Computed values

crystal	symmetry	case	experiment	functional	remark	result
Pb2ZrTiO6	R3m	vanadium substitutional on zirconium	-	HSE	-	(+/0) level relative to the valence band maximum 1.75 eV; donor ionization energy (+/0) 2.15 eV; acceptor ionization energy (0/-) 2.23 eV; (0/-) level's depth below the conduction band minimum 1.67 eV; (-/2-) level relative to the valence band maximum 2.96 eV; (-/2-) level's depth below the conduction band minimum 0.94 eV
chalcopyrite MgSnAs2	I-42d	-	-	HSE	-	calculated electronic band gap 1.25 eV
Y2Cu2Sn	P4/mbm	-	-	r²SCAN	-	reflectance at a wavelength of 450 nm 48 %; reflectance at a wavelength of 550 nm 50 %; reflectance at a wavelength of 633 nm 50 %; reflectance at a wavelength of 650 nm 51 %
LaFeO3	R-3c	moments aligned in the same direction	LaFeO3 (Pnma): volume 12.14 Å³/atom (275 K, diffraction)	r²SCAN	doubtful	cell volume per atom 12.2 Å3/atom
Y4GaSeS2	P2/m	-	-	r²SCAN	-	optical dielectric constant (real part, 633 nm) -0.04; imaginary part of the dielectric function at 633 nm 9.4
SrV2O6	P-31m	holes	-	r²SCAN with spin–orbit coupling	-	absolute Seebeck coefficient S(T = 600 K) at doping level N = 1e+18 cm⁻³ 803 uV/K; absolute Seebeck coefficient S(T = 600 K) at doping level N = 1e+19 cm⁻³ 605 uV/K; absolute Seebeck coefficient S(T = 600 K) at doping level N = 1e+20 cm⁻³ 409 uV/K; absolute Seebeck coefficient S(T = 600 K) at doping level N = 1e+21 cm⁻³ 225 uV/K
Li2TlTmCl6	R-3	-	-	r²SCAN+rVV10	-	electron density-of-states effective mass 2.3 m_0; Nc at room temperature 8.9e+19 cm^-3; energy of the next conduction band above the lowest one 0.10 eV; mh* 1.4 m_0; DOS effective mass m*_DOS (holes) 1.6 m_0; effective density of states at the valence band edge at room temperature 5e+19 cm^-3
Mg2Al4Si5O18	Cccm	-	Mg2Al4Si5O18 (cordierite): bulk modulus 117 GPa (ceramic, derived from measured Young's and shear moduli, 97% dense, resonance)	r²SCAN	-	bulk modulus B0 133 GPa